crystal  space group  system  functional  remark  result  lab value
Au₄Ag₅Cu₂  P2/m  -  r²SCAN  -  density of states at the Fermi level 0.26 per eV per atom  -
Hf3Co2Au3  P-62m  (10-10) surface, 12.0 Å film  N12  -  work function 3.62 eV  -
glassy indium-oxygen (40 at.% In and 60 at.% O)  -  Pd at the In position (Pd_In), site average  HSE06  this method missed its lab check; a learned potential made the glass  E_vert(0→+1) referenced to the valence band maximum 0.10 eV; 0 → +1 charge transition level below the conduction band bottom, atoms fixed in the relaxed structure of charge state 0 2.02 eV; E_vert(-1→0) referenced to the valence band maximum 0.60 eV; -1 → 0 charge transition level below the conduction band bottom, atoms fixed in the relaxed structure of charge state -1 1.52 eV; E_vert(-2→-1) referenced to the valence band maximum 1.80 eV; -2 → -1 charge transition level below the conduction band bottom, atoms fixed in the relaxed structure of charge state -2 0.31 eV  -
SnGaLiO₄  Imma  -  r2SCAN shifted to the HSE06 gap  -  direct absorption edge (α = 1 μm⁻¹) 5.02 eV; calculated offset of the absorption onset above the band gap 0.50 eV; direct absorption edge (α = 10 μm⁻¹) 5.50 eV; absorption coefficient at 589 nm from direct transitions 0.00 per μm; theoretical maximum power conversion efficiency of a 0.5 μm thick solar cell from direct absorption 0.0 %  -
TaLiO₂  P6₃/mmc  (112̄0) face, film thickness 7.2 Å  HSE06  -  calculated direct band gap 0.649 eV  -
CuBaSeF  P4/nmm  structure from r2SCAN relaxation  HLE17  -  calculated band gap 2.33 eV  band gap = 3.0 eV (optical measurement)
WPbSrO₆  P312  -  PBEsol  -  average volume per atom 15.1 Å³/atom  -
CuLi₂Cl₄  C2/m  -  r²SCAN  -  hole effective mass m_h* at 16° from [001] 2.2 m_0; hole effective mass along [010] 4.5 m_0; effective mass of holes at 16° to the bc-plane normal 8.0 m_0  -
Si₀.₇₅Ge₀.₂₅/Si(110) heterostructure with an interfacial Ge or Si atom replaced by S  -  sheet concentration of 1.19×10¹⁴ atoms/cm²  r²SCAN  the alloy is an ordered stand-in  E(Si site, interior of Si) − E(main interface site) 0.09 eV; interstitial site energy in the bulk-like region of Si, referenced to the main interfacial site 0.19 eV; energy on the substitutional site in the fifth atomic layer of Si relative to the main interface site 0.09 eV; relative energy (Si site in the 3rd Si atomic layer vs. main interface site) 0.08 eV; dopant energy on the Si lattice site in the second Si atomic layer from the interface, relative to the primary interface site 0.07 eV; energy difference ΔE for Si-site substitution in the first Si atomic layer, measured from the main interface site 0.07 eV  -
NiYBaTe₃  C2/m  -  r2SCAN+rVV10  -  Ba-5d N(E_F) per eV per Ba atom 0.041; Y-4d N(E_F) per eV per Y atom 0.13; Ni-3d N(E_F) per eV per Ni atom 1.02; Te-5s N(E_F) per eV per Te atom 0.003; Te-5p N(E_F) per eV per Te atom 0.11  -
Nb2P4O15  P-1  -  r2SCAN shifted to the HSE06 gap  -  refractive index extrapolated to infinite wavelength 1.68; electronic contribution to the dielectric constant 2.83; refractive index n (λ = 589 nm) 1.71; long-wavelength birefringence 0.059; birefringence Δn at 589 nm 0.062; reciprocal dispersive power 42  -
RbZn2(HPO4)(PO4)  P-1  V on Zn's site, site 2i at 0.31 0.39 0.89  r2SCAN with HSE06 band edges  -  emission linewidth at 300 K for hole capture by the 0 charge state 0.87 eV  -
Sc4MgRh2Ga  R-3m  -  r²SCAN  -  unscreened free-electron (Drude) plasma energy 3.38 eV; unscreened plasma energy (minimum over polarisation directions) 3.11 eV; lowest plasmon excitation energy 13.07 eV; solar absorptance α_s (opaque) 46 %; visible light transmittance of a 10 nm film 43 %; energy width ΔE of the hyperbolic window 0.00 eV  -
SrLi₂GeS₄  I4̄2m  Ge vacancy (V_Ge), growth conditions most conducive to defect formation  r2SCAN with HSE06 band edges  further charges may be stable  ΔE_f(q = +2) with the Fermi energy at the VBM -0.55 eV; ΔE_f(q = +1) with the Fermi energy at the VBM 1.01 eV; ΔE_f(q = 0) with the Fermi energy at the VBM 2.55 eV; ΔE_f(q = -1) with the Fermi energy at the VBM 4.46 eV; ΔE_f(q = -2) with the Fermi energy at the VBM 5.67 eV; ΔE_f(q = -3) with the Fermi energy at the VBM 8.71 eV  -
MnMgO₂  Pmmn  -  r2SCAN+U shifted to the HSE06 gap  -  index of refraction for a-polarized light (589 nm) 1.91; n (E ∥ b, λ = 589 nm) 1.95; index of refraction along c at a wavelength of 589 nm 1.92  -
AuNi₂La₂  Cmmm  -  r²SCAN  -  compression modulus 79 GPa  -
C₅H₆N₂NiO₆  P1̄  -  r2SCAN+U+rVV10  -  conduction-band effective mass 3.40 m_0  -
Y₃C  Immm  -  rev-vdW-DF2  -  net magnetization 0.00 μ_B/atom  -
InAlAs2  R3m  -  r2SCAN+rVV10  -  lattice vibrational free energy at 50 K 35 meV atom⁻¹; lattice vibrational free energy at 100 K 31 meV atom⁻¹; lattice vibrational free energy at 200 K 12 meV atom⁻¹; lattice vibrational free energy at 298 K -17 meV atom⁻¹; lattice vibrational free energy at 600 K -147 meV atom⁻¹; lattice vibrational free energy at 1000 K -379 meV atom⁻¹  -
SnBaGe  P6₃/mmc  -  r²SCAN  -  density of states at the Fermi level 0.098 per eV per atom  -
C12H8Cu3N14O6  P-1  -  r2SCAN+rVV10 shifted to the HSE06 gap  -  refractive index at 589 nm in a direction 30° from the a axis 1.70; refractive index for 589 nm light polarised at an angle of 49° to the b-axis 1.94; refractive index for 589 nm light polarised at an angle of 42° to the b-axis 2.18  -
CrZn₃O₆  R3  -  LDA+U  -  harmonic mean of the directional hole effective masses 0.812 m_0  -
Mo(110) on Si-ended Ti3SiC2(0001) (312 MAX structure)  -  -  r2SCAN+rVV10  -  ideal work of separation 4.85 J/m^2; work of adhesion (capped at twice the metal surface energy) 4.85 J/m^2; Young–Dupré contact angle 64.0 deg; interfacial distance 2.01 Å  -
TaScBa₂Se₆  R3̄m  -  r2SCAN+rVV10  -  Ba-5d N(E_F) per eV per Ba atom 0.002; Sc-3d N(E_F) per eV per Sc atom 0.014; Ta-5d N(E_F) per eV per Ta atom 0.026; Se-4p N(E_F) per eV per Se atom 0.022  -
P42/nmc HfO2(001) on Pmc21 AlInN2(100) [wurtzite (11-20)]  -  -  r2SCAN+rVV10  -  ideal work of separation 2.48 J/m^2; shortest nearest-neighbor distance across the interface 1.77 Å; interfacial dipole energy 0.318 eV  -
Y2Co3Ge  P63/mmc  -  r²SCAN  -  resistivity–mean free path product along the worst axis 31.7 ×10⁻¹⁶ Ω m²; degree of transport spin polarisation 7 %  -
KCeI4  C2/m  -  r2SCAN+rVV10  -  potassium electric field gradient (V_zz) -0.90 ×10²¹ V/m²; asymmetry parameter of the electric field gradient at K 1; modulus of the potassium nuclear quadrupole coupling e²Qq/h 1.32 MHz; highest-frequency K NQR line 0.759 MHz  -
Mg2Cd2Zn2SO5  C2  -  PBEsol  doubtful  low-frequency dielectric constant 10.1  -
ferroelectric orthorhombic ZrO₂(100)/cubic SrO(100) interface  -  -  r2SCAN+rVV10  -  ideal work of separation 1.37 J/m^2; shortest nearest-neighbor distance across the interface 2.18 Å; interfacial dipole energy 2.84 eV  -
Rh₅Hf₄Sc  P4/mmm  -  r²SCAN  -  E_form -0.92 eV atom⁻¹  -
CS₂  P4₂/mnm  under 1.5 GPa  PET-MAD-S 1.6+D3(BJ) (machine-learned potential)  -  average volume per atom 22.0 Å³/atom  -
Ce₃Na₅O₈  R3̄m  -  r2SCAN+U  -  plasma frequency ω_p 0.29 eV; root-mean-square Fermi velocity 0.30 ×10⁵ m/s; product of electrical resistivity ρ and carrier mean free path λ 184 ×10⁻¹⁶ Ω m²; lowest Drude plasma frequency 0.05 eV; maximum plasma frequency 0.36 eV; ρλ product along the best axis 124 ×10⁻¹⁶ Ω m²  -